Simulation summary

wurtzite ZnO [P6$_3$mc], ε$_{biax}$ = +0.75% in the (0001) plane / PW91 / hole mass (harmonic mean over directions): 0.451 m_e [measured: unstrained ZnO (wurtzite, P63mc): hole mass 0.59 m_e]
TiMo$_7$ [C2/m] / revPBE / density of states within about 0.2 eV of the Fermi level: 0.507 states/eV per atom
Hf$_2$TaC$_2$N [P3m1] / LDA / density of states within about 0.2 eV of the Fermi level: 0.272 states/eV per atom
CsRb$_3$Se$_2$ [P-4m2] / r2SCAN / volume: 45.2 Å³/atom
OsC$_3$O$_3$I$_3$ [P-1] / r2SCAN+D3 / volume: 24.6 Å³/atom
Pt$_2$SSe$_3$ [P2/m], atomically thin sheet, 2L / PBE+D3(BJ) / cleavage energy: 0.66 J/m2
K$_3$Te$_7$ [Cmmm] / r2SCAN / volume: 39.5 Å³/atom
LaAu$_2$ [P6/mmm] / r2SCAN / volume: 24.3 Å³/atom
NiPSe$_3$ [C2/m] / PBEsol / width W of the frontier d bands: 1.31 eV / strongest hopping in the frontier d bands: 0.217 eV / spread of the frontier d orbitals' levels: 0.01 eV
ReSbO6 [R-3] / r2SCAN / magnetic moment: 0.00 μB/atom
Ba$_3$(BO$_3$)As [P6$_3$/mmc] / r2SCAN with independent particles and HSE06's gap, at 589 nm / birefringence at 589 nm, if that lies below the direct gap: 0.006 / refractive index at 589 nm, if that lies below the direct gap: 2.42
CsAuF$_4$ [I-4m2] / r2SCAN / formation energy: -1.91 eV/atom
LiLuMo$_2$O$_8$ [I-4] / r2SCAN / density: 5.86 g/cm³ / energy above competing phases: 6 meV/atom / cohesive energy: 5.89 eV/atom
Ni [Fm-3m], no spin / r2SCAN / volume: 10.4 Å³/atom [measured: Ni (Fm-3m): volume 10.94 Å³/atom (diffraction)]
tetragonal WSi2 [I4/mmm] / PBEsol with the coupling to phonons / Sommerfeld coefficient γ: 0.57 mJ/(mol K²)
LiCo3O5 [P-1] / r2SCAN+U / density: 5.35 g/cm³ / energy above competing phases: 70 meV/atom